Task: estimate the HSE06 result for CoCr3Te8 in C2/m.
Answer: calculated energy band gap 0.0 eV

Q: What does HSE06 give for ZnSiSb2 in I-42d?
A: The calculated energy band gap is 1.2 eV.

Task: estimate the DD-r2SCANH result for alpha-O2Pt in P-3m1, No. 164.
Answer: calculated energy band gap 2.8 eV
When O2Pt (P-3m1) is measured, the band gap is 1.3 eV (film, optical).

Task: estimate the SCAN+rVV10 result for FeHfMnRh in P-42m, No. 111.
Answer: calculated energy band gap 0.0 eV

Q: What does HSE06 give for LaO3 in Pmmn, No. 59?
A: The calculated energy band gap is 0.5 eV.

Task: estimate the HSE06 result for Zn2PbO4 in Cmmm (on the lattice of Zn2SnO4).
Answer: calculated energy band gap 1.8 eV

Task: estimate the WC result for ordered Mg0.5Zn0.5O in P-4m2, No. 115.
Answer: calculated energy band gap 1.9 eV
Experiment gives Mg0.5Zn0.5O (alloy) a band gap of 4.5 eV (film, metastable solid solution).

Q: What does HSE06 give for a (110)-oriented surface of Ag4NiSc5 in P4/mmm, No. 123 (9.3-Å-thick slab)?
A: The calculated energy band gap is 0.0 eV.

Task: estimate the vdW-DF-cx result for ScSnY in P4/nmm, No. 129.
Answer: calculated energy band gap 0.0 eV

Task: estimate the HSE06 result for ordered ZnSn0.5Ge0.5N2 in Pmn21, No. 31.
Answer: calculated energy band gap 2.0 eV

Q: What does HSE06 give for Ga2Ir2Sn in P-3m1, No. 164?
A: The calculated energy band gap is 0.0 eV.

Q: What does r2SCAN+rVV10 give for Sr4Bi2N in I4/mmm?
A: The calculated energy band gap is 0.0 eV.

Q: What does HSE06 give for B3Ca4LuO10 in Cm, No. 8?
A: The calculated energy band gap is 6.2 eV.

Q: What does HSE06 give for CrF6MgTl in Ima2, No. 46?
A: The calculated energy band gap is 5.4 eV.

Q: What does HSE06 give for a (110)-oriented surface of CuNbRu2Ta2 in P4mm, No. 99 (6.4-Å-thick slab)?
A: The calculated energy band gap is 0.0 eV.

Task: estimate the r2SCAN+rVV10 result for AgBr3CsH in C2/m, No. 12.
Answer: calculated energy band gap 2.8 eV